DFT results

As measured, YNbO4 (C2/c) has a volume of 12.22 Å³/atom (diffraction). When YNbO4 (F-43m) is calculated with SevenNet-0 (machine-learned potential), the cell volume per atom is 33.4 A^3/atom. When CaZr2Ni2 (I4/mmm) is calculated with r²SCAN+rVV10, the cell volume per atom is 20.0 A^3/atom. When Ta7Si (I4/mmm) is calculated with r²SCAN, the cell volume per atom is 17.5 A^3/atom. We ran r²SCAN+rVV10 on PdSe2Cl2 (C2/m) and found that its cell volume per atom is 22.5 A^3/atom. We ran r²SCAN+rVV10 on Hf3GaGe3SiTe (I-4m2) and found that its cell volume per atom is 18.9 A^3/atom. We ran r²SCAN on Hf9InSn2 (P4/mmm) and found that its cell volume per atom is 21.5 A^3/atom. Experiment gives CoFe (Pm-3m) a volume of 11.66 Å³/atom (diffraction). When L10 CoFe is calculated with PBEsol, the cell volume per atom is 10.3 A^3/atom. We ran HSE06 on NbInSn (Cmcm) and found that its cell volume per atom is 20.6 A^3/atom. We ran r²SCAN on Ca2Ir3 (Immm) and found that its cell volume per atom is 20.5 A^3/atom. When BaSrAu4Al2Sn2 (Imma) is calculated with PBEsol, the cell volume per atom is 23.2 A^3/atom. We ran r²SCAN on MgRuGa (I4mm) and found that its cell volume per atom is 15.3 A^3/atom. We ran r²SCAN on LuTaS4 (P2/c) and found that its cell volume per atom is 21.2 A^3/atom. We ran r²SCAN on TiPtZn2 (F-43m) and found that its cell volume per atom is 14.6 A^3/atom. We ran r²SCAN+rVV10 on TiZrSnSe6 (R3) and found that its cell volume per atom is 25.0 A^3/atom. As measured, CeS2 (Pnma) has a volume of 22.42 Å³/atom (diffraction). We ran r²SCAN on CeS2 (Pnma) and found that its cell volume per atom is 22.5 A^3/atom. We ran r²SCAN on PtAu2MoO6 (C2) and found that its cell volume per atom is 15.2 A^3/atom.